First-principles data

Crystal & Space group & System & Method & Atomic volume [Å3/atom] & lab value \\
\hline
tetragonal chromium tungsten oxide (CrWO4) & P-42_1m, No. 113 & - & r2SCAN+U & 11 & - \\
SrFeAsO & P4/nmm & - & r2SCAN meta-GGA & 20 & - \\
triclinic ordered Si0.375Ge0.625O2 & P1, No. 1 & at a pressure of 1.5 GPa & r2SCAN meta-GGA & 12 & - \\
monoclinic mercury cadmium oxide (HgCd5O6) & C2/m, No. 12 & - & r2SCAN meta-GGA & 13 & - \\
tetragonal Be2GeTiP4 & I-4, No. 82 & - & r2SCAN meta-GGA & 18 & - \\
K3In2Cl5 & I4/mmm & - & mBEEF & 33 & - \\
Sn2SSeTe2 & P3m1 & - & r2SCAN+rVV10 & 28 & - \\
orthorhombic intermetallic V3CrMn & Cmcm, No. 63 & - & PET-OMat-S (machine-learned potential) & 12 & - \\
2H-Au & - & ε_[11-20] = -1%, uniaxial & DFT-LDA & 17 & unstrained Au (P63/mmc): volume 17.77 Å³/atom (diffraction) \\
PtAg5 & Cm & - & r2SCAN meta-GGA & 17 & - \\
hexagonal intermetallic NaHgIn & P-6m2, No. 187 & - & r2SCAN meta-GGA & 25 & - \\
monoclinic TeSe3O9 & Cc, No. 9 & - & r2SCAN meta-GGA & 15 & - \\
tetragonal intermetallic HfMoGa & P4/nmm, No. 129 & - & DFT (PBEsol) & 17 & - \\
triclinic C14H24Cu2O18 & P-1, No. 2 & - & r2SCAN+rVV10 & 9 & - \\
tetragonal iron cobalt zinc silicide (Fe2Co4ZnSi) & P4/mmm, No. 123 & 1/1 SL & DFT (PBEsol) & 11 & - \\
hexagonal La2O3 & P-3m1 & - & r2SCAN+D3(BJ) & 16 & La2O3 (Ia-3): volume 18.62 Å³/atom (diffraction) \\
Bi2SeS & R3m & - & HSE06 hybrid DFT & 26 & - \\
tetragonal intermetallic LaRh2Ga2 & P4/nmm, No. 129 & - & DFT (PBEsol) & 18 & - \\
LaPt2In5 & Immm & - & r2SCAN meta-GGA & 23 & - \\
Y2Mo2O7 pyrochlore & - & ε_biax = +2% in the (001) plane & DFT (PBEsol) & 12 & unstrained Y2Mo2O7 (Fd-3m): volume 12.17 Å³/atom (diffraction) \\
monoclinic rubidium lead bismuth oxide (RbPb2BiO4) & C2, No. 5 & - & r2SCAN meta-GGA & 21 & - \\
orthorhombic calcium mercury oxide (CaHg2O3) & Cmcm, No. 63 & - & r2SCAN meta-GGA & 17 & - \\
cubic intermetallic NbTa2Mo & Fm-3m, No. 225 & - & rSCAN & 17 & - \\
rhombohedral sodium cerium selenide (Na5Ce3Se8) & R-3m, No. 166 & - & r2SCAN+rVV10 & 26 & - \\
orthorhombic intermetallic Ca2Pt2Zn & Immm, No. 71 & - & r2SCAN meta-GGA & 21 & - \\
NaFe2I8 & C2/m & - & r2SCAN+U+rVV10 & 39 & - \\
trigonal HfPtSe2Te2 & P3m1, No. 156 & - & r2SCAN+D3(BJ) & 26 & - \\
BaPd2S4 & P21/m & - & r2SCAN meta-GGA & 23 & - \\
orthorhombic CrAsSiO & Pmmn, No. 59 & magnetic configuration: parallel & DFT-LDA & 15 & - \\
SnGe2O6 & P-31m & - & r2SCAN meta-GGA & 10 & - \\
rhombohedral K3TaSeTe3 & R3m, No. 160 & ε_[0001] = -0.5%, uniaxial & r2SCAN meta-GGA & 38 & - \\
tetragonal intermetallic CaPr3Zn2 & P4/mmm, No. 123 & - & r2SCAN meta-GGA & 30 & - \\